Computed values

formula	space group	system	experiment	method	remark	result
Li5SbS	#123	-	-	r2SCAN shifted to the HSE06 gap	-	calculated energy difference ΔE (absorption onset minus band gap) 1.45 eV; lowest photon energy with direct absorption coefficient α_dir ≥ 10 μm⁻¹ 3.34 eV; direct optical absorption coefficient α at λ = 589 nm 0.13 per μm; ideal solar conversion efficiency of a 0.5 micron thick PV cell without phonon-assisted absorption 5.1 %
Mg2SmH7	#92	-	-	DFT-r2SCAN	4f levels left out	energy above hull (E_hull) 33 meV atom⁻¹; ρ 3.81 g/cm3
MnSrOSe	#11	-	-	DFT-r2SCAN	-	highest phonon frequency ω_max 629 cm⁻¹; maximum longitudinal phonon frequency at the Gamma point 629 cm⁻¹; average phonon frequency 205 cm⁻¹; equivalent Debye temperature for the first phonon frequency moment 393 K; max. phononic bandgap width 160 cm⁻¹; zero-point energy 38.1 meV atom⁻¹
Cu(001)/MoB2(10−14) interface	-	-	-	r2SCAN+rVV10	-	work of separation 3.29 J m⁻²; work of adhesion (lesser of the work of separation and twice the metal surface energy) 3.29 J m⁻²; contact angle 51 °; interfacial separation 1.68 Å
orthorhombic Bi2O2S(011) on a rhombohedral KLaS2(0001) substrate, fit 2	-	-	-	r2SCAN+rVV10 with HSE06 band edges	-	VBO (Bi2O2S − KLaS2) 0.0166 eV; CBO (Bi2O2S − KLaS2) -2.09 eV
GaNb4C2	#166	-	-	DFT-r2SCAN	-	SC gap 0.14 meV; superconducting gap spread 50 %; London penetration length 54 nm; SC coherence length (ξ) 510 nm; phonon-enhanced Sommerfeld coefficient 11 mJ/(K² mol of formula units); spin-summed Fermi-level DOS 0.45 per eV per atom
NaCrSnF6	P-31c	-	-	r2SCAN+U	-	effective mass of holes in the a–b plane 2.1 m0; mh* along c 1.3 m0
ZnPd6Mn	#123	-	-	DFT-r2SCAN	-	N(EF) 0.88 per eV per atom
C30H18N4	#2	-	-	r2SCAN+rVV10	-	effective mass of electrons at an angle of 6° to the crystallographic a axis 1.5 m0; electron m* at 17° relative to [111] 9.1 m0
ordered Mg0.5Zn0.5S	#156	-	-	DFT-r2SCAN	-	C11 104 GPa; C12 52.5 GPa; C13 44.0 GPa; C33 119 GPa; C44 21.3 GPa; C14 -0.6 GPa
LaNbO4	I41/a	-	LaNbO4 (C2/c): refractive index 2.2 (at 589 nm, greatest principal value)	r2SCAN shifted to the HSE06 gap	-	refractive index in the long-wavelength limit 2.06; optical permittivity ε_opt 4.23; refractive index at a wavelength of 589 nm 2.10; double refraction at long wavelengths 0.057; refractive-index anisotropy at 589 nm 0.062; Abbe number 37
Mo4BiCs5O16	#15	Va_Bi	-	r2SCAN with HSE06 band edges	further charges may be stable	(2-/3-) charge transition level above the VBM 1.98 eV; (2-/3-) charge transition level below the CBM 2.89 eV
La4CuAg	P4/mmm	-	-	DFT-r2SCAN	-	unscreened Drude plasma frequency ħω_p 3.77 eV; minimum unscreened plasma energy over polarizations 2.86 eV; ħω of the lowest plasmon 10.88 eV; −Re(ε)/Im(ε) at a wavelength of 633 nm 0.44; fraction of incident sunlight absorbed by an opaque specimen 38 %; daylight transmission at 10 nm thickness 27 %
CuF3	#182	(10-10)-plane biaxial strain: -3%	-	PBEsol+DMFT	-	largest paramagnetic-state d-shell local moment at long times 1.783 μ_B; maximum short-time (τ = 0) d-shell moment 1.833 μ_B
PtOF2	Pca21	S on O's site, in equilibrium with the phases into which the crystal would decompose	-	r2SCAN+rVV10 with HSE06 band edges	-	defect formation energy at mid-gap 3.50 eV
Sn3Sb2Se6	#147	-	-	r2SCAN+rVV10	-	absorptive part of the interband relative permittivity at 3 eV 21; absorptive part of the interband relative permittivity at 5 eV 7.9
InPt2SrSb	#11	(010) face, d_slab = 9.0 Å	-	r2SCAN+SOC	-	electronic density of states near the Fermi level (within about 0.2 eV) 0.481 states/eV per atom
BeTe(110) covered by Ni3Ge	-	-	-	r2SCAN with HSE06 band edges	this method failed its lab check	electron injection barrier 1.66 eV; hole injection barrier 0.74 eV
In2ZnCu	#194	-	-	DFT-HSE06	-	mean atomic volume 20.4 Å3/atom
Na2HPO4	P21/c	holes	-	r2SCAN + spin-orbit coupling	The holes are so heavy that they may hop rather than move in bands, which the calculation assumes	absolute Seebeck coefficient S(T = 600 K) at doping level N = 1e+18 cm⁻³ 841 μV K⁻¹; absolute Seebeck coefficient S(T = 600 K) at doping level N = 1e+19 cm⁻³ 643 μV K⁻¹; absolute Seebeck coefficient S(T = 600 K) at doping level N = 1e+20 cm⁻³ 444 μV K⁻¹; absolute Seebeck coefficient S(T = 600 K) at doping level N = 1e+21 cm⁻³ 245 μV K⁻¹
AgFeLa2N	#123	-	-	DFT-r2SCAN	-	total magnetic moment per atom 0.00 μB per atom
KIO3	#161	-	-	DFT-r2SCAN	-	Kurtz–Perry effective second-harmonic generation coefficient dKP 9.36 pm/V; maximum SHG coefficient d for parallel pump and harmonic polarizations 12.6 pm/V; Miller coefficient 0.778 pm/V
In2Cu3Pd4	#12	-	-	DFT-r2SCAN	-	absorptive part of the interband relative permittivity at 0.5 eV 43; absorptive part of the interband relative permittivity at 0.75 eV 22; absorptive part of the interband relative permittivity at 1 eV 13; absorptive part of the interband relative permittivity at 1.25 eV 17; absorptive part of the interband relative permittivity at 1.5 eV 17; absorptive part of the interband relative permittivity at 2 eV 12
Ru2YCP	#63	-	-	DFT-r2SCAN	-	mean atomic volume 14.6 Å3/atom
VK3O4	#121	(001)-plane biaxial strain: +2%	unstrained VK3O4 (I-42m): volume 17.82 Å³/atom (diffraction)	DFT-PBEsol	-	mean atomic volume 20.0 Å3/atom
SnGeTe2	R3m, no. 160	Ho incorporated on the Sn sublattice	-	r2SCAN+rVV10 with HSE06 band edges	further charges may be stable; 4f levels left out	(+/0) charge transition level above the VBM 0.28 eV; (+/0) charge transition level below the CBM 0.00 eV
Pmc21 AlGaN2(010) [wurtzite (10-10)] on I41/amd YVO4(110)	-	-	-	r2SCAN+rVV10	-	work of separation 1.31 J m⁻²; minimum atom–atom distance between film and substrate 1.90 Å; interfacial dipole shift 0.339 eV
B20 RuGe	#198	-	-	r2SCAN+D4	-	ΔEf -0.29 eV per atom
GaPSe2S2	P222	-	-	r2SCAN+rVV10	-	C11 73.2 GPa; C12 -0.2 GPa; C13 9.9 GPa; C22 56.2 GPa; C23 6.1 GPa; C33 12.1 GPa
BiAgS2	#166	n-type conduction	-	r2SCAN + spin-orbit coupling	The undoped crystal's own electrons and holes change the coefficient by 10 μV/K or more up to 10¹⁹ per cm³ at 600 K and up to 10²⁰ at 900 K, and the second set's often at heavier doping and lower temperature too. Those values, of which some even have their sign reversed, hang on the gap, and on giving electrons and holes the same relaxation time. r2SCAN usually makes a gap too narrow. HSE06 gives these bands a gap of 0.67 eV	peak thermoelectric power factor per relaxation time at 900 K for a thermopower magnitude of 100 μV/K or more 27 ×10¹⁰ W/(m K² s)
La4Pd12Ag	Im-3m	-	-	DFT-r2SCAN	-	N(EF) 0.24 per eV per atom
In2Mg6Ba	#123	-	-	DFT-r2SCAN	metallic, and in good metals electrons carry most of the heat	Pugh ratio (K/G) 1.70; longitudinal sound velocity 4.31 km s⁻¹; transverse speed of sound 2.47 km s⁻¹; mean sound velocity vm 2.75 km s⁻¹; Debye temp. 274 K; theoretical minimum κL 0.58 W/(m K)